First-principles data

BiMnBaF (P4/nmm, no. 129) by HSE => calculated minimum vertical gap between the valence and conduction bands 1.41 eV
InGa2PAs2 (P3m1) by r²SCAN (remark: without LO-TO splitting) => highest phonon wavenumber at q = 0 (without LO–TO splitting) 355 cm-1
InPd2Sr (R-3m, no. 166) by r²SCAN => density of states at the Fermi level 0.45 per eV per atom
amorphous Ge35Sb14Se29Te22 by r2SCAN+rVV10 (remark: a learned potential made the glass) => volumetric mass density 5.29 g/cc
BiMgBa2As (Cmc2_1, no. 36) by r2SCAN+rVV10 and r2SCAN => C44 13.2 GPa, C55 29.1 GPa, C66 27.1 GPa
BiGaPd6 (P4/mmm, no. 123) by r²SCAN => Pd 4d partial density of states at the Fermi level per eV per Pd atom 0.30, Ga 4s partial density of states at the Fermi level per eV per Ga atom 0.087, Ga 4p partial density of states at the Fermi level per eV per Ga atom 0.039, Bi 6s partial density of states at the Fermi level per eV per Bi atom 0.004, Bi 6p partial density of states at the Fermi level per eV per Bi atom 0.10
Al2CaGe2O8 (P-3, no. 147) by r²SCAN => electronic contribution to the dielectric constant 2.70, ionic dielectric constant ε_ion 4.20, refr. index 1.64, birefringence magnitude 0.001, reflectance R (hν < E_g) 0.059, electronic contribution to the polarizability 15.4 Å³ per formula unit; vs measured: Al2CaGe2O8 (phase not stated): refractive index = 1.647 (at 589 nm, greatest principal value)
Rb2TaOF5 (I4mm) by r²SCAN => energy above the convex hull 46 meV/atom, cohesive energy of the solid 5.15 eV atom⁻¹, crystal density 4.52 g/cc, formation energy per atom including spin-orbit coupling -3.294 eV atom⁻¹
Li4Ca(BO3)2 (Pnnm), F on O's site, site 4g at 0.25 0.86 0, in the growth that favours it most by r2SCAN with HSE06 band edges (remark: further charges may be stable) => formation energy with the Fermi level at midgap 0.90 eV
CdZn3O4 (P3m1) by HSE => calculated energy band gap 1.7 eV; vs measured: CdZn3O4 (alloy, P63mc): band gap = 2.46 eV (film, near-band-edge luminescence)
parawollastonite (CaSiO3) (P2_1/c, no. 14), O monovacancy (VO), site 4e at 0.24 0.63 0.01 by r2SCAN with HSE06 band edges => full width at half maximum of the emission band at room temperature for hole capture at charge -1 0.68 eV
calciolangbeinite (K2Ca2S3O12) (P2_12_12_1, no. 19) by r²SCAN => average volume per atom 14 A^3/atom
W2RhGaY2O12 (P2_1, no. 4) by r²SCAN => net magnetic moment μ 0.0 μB/atom
Zr2In2MnSe6 (C2/m, no. 12) by r2SCAN+rVV10 => B/G 1.53, longitudinal wave velocity 3.54 km s⁻¹, S-wave velocity V_S 2.09 km s⁻¹, average sound speed v_avg 2.32 km s⁻¹, Debye temperature 232 K, minimum phonon thermal conductivity 0.49 W/(m K)
Pd4S(0 0 1) surface (P-42_1c, no. 114), top layer a half layer of S, then 2 Pd by r²SCAN => mean in-plane tensile surface stress 1.3 N/m
BiSr2Fr2Sb (P4mm, no. 99) by r2SCAN+rVV10 => principal EFG component V_zz at the Sr site 3.27 ×10²¹ V/m², Sr quadrupolar asymmetry parameter η_Q 0.42, Sr NQCC (absolute value) 24.1 MHz, highest Sr NQR frequency 3.96 MHz, principal EFG component V_zz at the Bi site 10.5 ×10²¹ V/m², Bi quadrupolar asymmetry parameter η_Q 0.00
Eu2O2Cl (P-3m1) by r²SCAN => m(Eu) 6.30 Bohr magnetons, m(O) -0.07 Bohr magnetons
In2Ag2Te3Se (C2, no. 5), n-type conduction by r2SCAN + spin-orbit coupling (remark: The undoped crystal's own electrons and holes change the coefficient by 10 μV/K or more up to 10¹⁸ per cm³ at 900 K, and the second set's often at heavier doping and lower temperature too. Those values hang on the gap, and on giving electrons and holes the same relaxation time. r2SCAN usually makes a gap too narrow. HSE06 gives these bands a gap of 0.79 eV) => thermopower at room temperature for a doping level of 1e+18 cm⁻³ -156 μV K⁻¹, thermopower at room temperature for a doping level of 1e+19 cm⁻³ -52 μV K⁻¹
WMnYKO6 (P2_1, no. 4) by r2SCAN+U => modulus of elasticity in shear 56 GPa, Young's modulus E 145 GPa
CuLu2KS4 (Cmcm, no. 63) by r²SCAN => normalized first moment of the occupied Cu 3d projected density of states about the VBM -1.98 eV, number of electrons in occupied 3p states per S atom 4.9, normalized first moment of the occupied S 3p projected density of states about the VBM -3.19 eV
ThBaP2O8 (C2/c, no. 15), neutral Th monovacancy (VTh), 48-atom cell by mTASK => calculated widest DOS gap near the Fermi level E_F 5.210 eV, calculated energy of the lowest unoccupied state relative to the highest occupied state 0.279 eV
AuCaBa2 (Pmmn, no. 59) by SG4 (remark: doubtful: it includes the strain energy of another functional's geometry) => ΔH_f -0.3 eV atom⁻¹
Zn2SiO5 (Imm2), at 600 K by r²SCAN => lattice thermal conductivity along the a axis 3.3 W/(m K), phonon thermal conductivity along b 2.7 W/(m K), lattice thermal conductivity along the c axis 3.4 W/(m K)
MnMg2I6 (P-31m, no. 162) by r2SCAN+rVV10 => maximum local spin moment 4.631 Bohr magnetons